CaV2O4 in C222_1, orthorhombic by r²SCAN+U -> maximum phonon frequency 656 cm-1, frequency of the highest longitudinal optical (LO) mode at the Γ point 652 cm-1, average phonon frequency 367 cm-1, Debye temperature ΘD based on the mean phonon frequency ⟨ω⟩ 705 K, width of the widest forbidden frequency range between phonon bands 0 cm-1, energy of zero-point lattice vibrations 68.3 meV/atom
rocksalt MnO in Fm-3m, cubic by BLYP (remark: without LO-TO splitting) -> ω_max(Γ) 141 cm-1; vs measured: highest zone-centre phonon 293.6 cm⁻¹ (rhombohedrally distorted rock salt, type-II antiferromagnetic, single crystal, 4.3 K, inelastic neutron scattering)
MoTeS/WSeTe heterobilayer by r²SCAN+rVV10 (remark: unreliable, as it has next to no gap) -> E_bind 18.5 meV/Å^2, d_interlayer 3.60 Å, interface dipole energy 0.364 eV
YFeRhSi2 in I-4m2, tetragonal by r²SCAN -> logarithmic derivative of the magnetic moment with respect to volume 5.15, bulk modulus B 133 GPa